First-principles data

formula & symmetry & case & method & remark & result & experiment \\
\hline
AgNbO3 & Pbcm & - & vdW-DF-cx & - & calculated least direct gap 1.62 eV & band gap = 2.8 eV (polycrystal, UV-vis absorption) \\
Mg$_2$Ir$_{12}$Si$_7$ & P$\bar{6}$ & - & r2SCAN & - & electrons per atom (filled shells, Ir 5d) 8.1; band centre from the Fermi level (filled shells, Ir 5d) -3.45 eV; electrons per atom (filled shells, Si 3p) 2.9; band centre from the Fermi level (filled shells, Si 3p) -5.03 eV & - \\
Ba$_3$Pt deposited on a-ZrO$_2$ & - & - & r2SCAN & a learned potential made the glass; this method failed a lab check: effective work function on HfO₂ & effective work function 3.537 eV & - \\
ordered Ba$_{1.5}$Ca$_{0.5}$Si & Ibam & T/K = 600 & r2SCAN & - & frequency below which heat is carried in 100 nm grains (50%) 44 cm-1; frequency below which heat is carried in 100 nm grains (90%) 150 cm-1 & - \\
Sr$_2$Pt$_3$CuSi$_4$ & P$\bar{4}$m2 & - & r2SCAN & - & states at the Fermi level 0.41 per eV per atom & - \\
Ta$_4$NiIr$_7$ & C2/m & +1% isotropic strain within the (001) plane & r2SCAN+rVV10+SOC & - & density of states within about 0.4 eV of the Fermi level 0.537 states/eV per atom; energy relative to the unstrained cell 4.711 meV/atom; mean in-plane stress, positive in tension 4.951 GPa & - \\
(010)-oriented Y$_4$ZnGa$_3$ surface & Imm2 & film thickness 4.3 Å & PBEsol & - & work function 3.2 eV & - \\
K$_2$Ni(CN)$_4$ & P2$_1$/c & - & r2SCAN & - & net magnetic moment 0.0 μB per atom & - \\